Simulation summary

Q: What does DFT (r2SCAN) give for cubic yttrium oxyfluoride in F-43m?
A: The mean Bader atomic volume of yttrium is 12.0 Å³, the mean Bader atomic volume of oxygen is 15.3 Å³ and the mean Bader atomic volume of fluorine is 11.7 Å³.

Q: What does HSE06 with spin–orbit coupling give for electrons as charge carriers in AgGaGeSe4 in I-4?
A: The Seebeck coefficient S at room temperature and doping concentration 1e+18 cm⁻³ is -303 μV K⁻¹, the Seebeck coefficient S at room temperature and doping concentration 1e+19 cm⁻³ is -129 μV K⁻¹, the Seebeck coefficient S at room temperature and doping concentration 1e+20 cm⁻³ is -63 μV K⁻¹ and the Seebeck coefficient S at room temperature and doping concentration 1e+21 cm⁻³ is -44 μV K⁻¹.

Task: estimate the r²SCAN+D3(BJ) result for a 2D sheet of NbSn2S6 in C2/m (1 ML).
Answer: cleavage energy Ecl 0.32 J/m^2

Q: What does r²SCAN shifted to the HSE06 gap give for TbHoCF2 in P3m1 (remark: 4f levels left out)?
A: The computed onset–gap separation (E_onset − E_gap) is 0.17 eV, the lowest photon energy with direct absorption coefficient α_dir ≥ 10 μm⁻¹ is 2.19 eV, the direct absorption coefficient at 589 nm is 6.5 per μm and the ideal solar conversion efficiency of a 0.5 micron thick PV cell without phonon-assisted absorption is 19.4 %.

Task: estimate the DFT (r2SCAN) result for Ca4NF5 in Immm.
Answer: u_rms(Ca) along a at 298 K 0.079 Å, rms displacement of Ca along the b axis at 298 K 0.083 Å, rms thermal displacement of Ca atoms parallel to c at 298 K 0.087 Å, u_rms(N) along a at 298 K 0.074 Å, rms displacement of N along the b axis at 298 K 0.079 Å and rms thermal displacement of N atoms parallel to c at 298 K 0.091 Å

Task: estimate the DFT (LDA) result for Cs2HgBr in Cmcm.
Answer: minimum optical phonon frequency ω_min at the Γ point (imaginary modes negative) 14.12 1/cm

Q: What does PET-MAD-S 1.6+D3(BJ) (machine-learned potential) give for Ba2ZrSnO6 in Fm-3m (at 2 GPa)?
A: The mean phonon thermal conductivity κph at a temperature of 300 K is 10.72 W/(m K) and the κl,avg (300 K, no isotope scattering) is 10.88 W/(m K).

Q: What does DFT (r2SCAN) give for Ni2Ga in P-3m1?
A: The spectral width of the indefinite-permittivity range is 0.00 eV and the mean imaginary part of the interband dielectric function from 800 to 2500 nm is 38.

Q: What does DFT (r2SCAN) give for Co2Sn3Pb in Fmm2 (using the Rh2Sn3Pb cell parameters)?
A: The K0 is 65 GPa.

Task: estimate the r²SCAN+rVV10 with HSE06 band edges result for V_Se in Sr6SeS5 in C2/m (remark: further charges may be stable).
Answer: transition level ε(2+/1+) measured from the VBM 1.52 eV, transition level ε(2+/1+) measured down from the CBM 1.83 eV, transition level ε(1+/0) measured from the VBM 2.83 eV and transition level ε(1+/0) measured down from the CBM 0.52 eV

Task: estimate the HSE06 with spin–orbit coupling result for holes in the valence band of GaSbS3 in Pnma.
Answer: Seebeck coefficient S at room temperature and doping concentration 1e+18 cm⁻³ 674 μV K⁻¹, Seebeck coefficient S at room temperature and doping concentration 1e+19 cm⁻³ 476 μV K⁻¹, Seebeck coefficient S at room temperature and doping concentration 1e+20 cm⁻³ 279 μV K⁻¹ and Seebeck coefficient S at room temperature and doping concentration 1e+21 cm⁻³ 96 μV K⁻¹

Task: estimate the optB86b-vdW result for NaSn2As2 in R-3m.
Answer: mass density 5.25 g/cm3, formation energy ΔEcp relative to the most competing phases -25 meV/atom and DOS(EF) 0.34 per eV per atom

Q: What does DFT (r2SCAN) give for La3Ni4In4 in Immm?
A: The dNN(Ni–In) is 2.67 Å and the dNN(La–Ni) is 3.06 Å.

Task: estimate the r²SCAN with HSE06 band edges result for P_Si in BaHfSi3O9 in P-6c2 (in the growth environment that most promotes this defect).
Answer: formation energy at the VBM for charge state +1 -3.17 eV and formation energy at the VBM for charge state -1 6.97 eV

Task: estimate the r²SCAN+rVV10 with HSE06 band edges result for monolayer CdPSe3 stacked on monolayer GaS.
Answer: conduction band offset Ec(CdPSe3) − Ec(GaS) -0.331 eV

Task: estimate the DFT (r2SCAN) result for LaMgZn2 in Fm-3m.
Answer: mean imaginary part of the interband dielectric function from 800 to 2500 nm 20

Q: What does r²SCAN+rVV10 give for the bcc Cr(110)/tetragonal HfO2(100) interface?
A: The smallest cross-interface atomic separation is 2.07 Å and the interface dipole barrier is 2.80 eV.

Q: What does r²SCAN shifted to the HSE06 gap give for La2Nd2O4Se3 in Amm2 (remark: 4f levels left out)?
A: The computed onset–gap separation (E_onset − E_gap) is 0.13 eV, the lowest photon energy with direct absorption coefficient α_dir ≥ 10 μm⁻¹ is 2.40 eV, the direct absorption coefficient at 589 nm is 0.00 per μm and the ideal solar conversion efficiency of a 0.5 micron thick PV cell without phonon-assisted absorption is 15.6 %.

Task: estimate the r²SCAN+rVV10 result for LaZrSb in I4/mmm.
Answer: mean Bader atomic volume of lanthanum 26.8 Å³, mean Bader atomic volume of zirconium 21.0 Å³ and mean Bader atomic volume of antimony 36.0 Å³

Q: What does DFT (PBEsol) give for In2Ge in P21/m?
A: The net magnetization is 0.00 μ_B/atom.

Q: What does DFT (r2SCAN) give for MgPt3(SO4)6 in R3?
A: The average net Bader charge per Mg atom is 1.81 e, the average net Bader charge per Pt atom is 1.63 e, the average net Bader charge per S atom is 4.06 e and the average net Bader charge per O atom is -1.29 e.

Task: estimate the DFT (r2SCAN) result for MnPd5Pt6 in Immm.
Answer: computed band gap 0.00 eV

In the lab, SrCuSeF (P4/nmm) shows a band gap of 2.8 eV (film, UV-vis-NIR optical transmission).
Task: estimate the DFT (PBEsol) result for Sb substituting for Se in SrCuSeF in P4/nmm (1 in 8).
Answer: computed max. energy gap near EF 1.013 eV and computed energy gap between occupied and unoccupied states 0.000 eV

Task: estimate the HSE06 with spin–orbit coupling result for BiGeTe3 in C2/m.
Answer: S_undoped(300 K) with DOS scattering -38 μV K⁻¹, S_undoped(600 K) with DOS scattering -56 μV K⁻¹ and S_undoped(900 K) with DOS scattering -75 μV K⁻¹